Calculated properties

| formula | space group | system | method | result | experiment |
|---|---|---|---|---|---|
| AgYSrSe3 | Cmcm | - | PBEsol | calculated Eg (direct) 1.509 eV | - |
| Zr8C4ON3 | R-3m | - | r2SCAN | CIE 1976 lightness 69; CIELAB a* (+ red, − green) 21; CIELAB b* (+ yellow, − blue) 31; chroma in the CIE L*a*b* colour space 38 | - |
| CuAu-ordered In0.5Ga0.5P | P-4m2 | - | r2SCAN | elastic constant C11 142 GPa; elastic constant C12 29.3 GPa; elastic constant C13 57.3 GPa; elastic constant C33 119 GPa; elastic constant C44 55.8 GPa; elastic constant C66 29.2 GPa | - |
| ordered In0.5Al0.5P | P-4m2 | - | DD-r2SCANH with spin-orbit coupling | calculated band-gap energy 2.4 eV | In0.5Al0.5P (alloy, F-43m): smallest direct gap 2.69 eV (film, 5 K) |
| ordered Mg0.5Zn2.5Ag2 | P4/mmm | - | r2SCAN | minimum Ag–Zn interatomic distance 2.69 Å; minimum Mg–Zn interatomic distance 2.80 Å | - |
| GaSiAs(010) | Pmn21 | - | r2SCAN | specific surface energy 0.7 J m⁻² | - |
| NbW4Mo | C2/m | -1.5% uniaxial strain along [010] | MACE-MPA-0 (machine-learned potential) | mean atomic volume 16 Å³ per atom | - |
| Co7Sb2O12 | C2 | - | r2SCAN+U | hole eff. mass (a direction) 2.3 mₑ; b-axis hole mass mh,b 2.9 mₑ | - |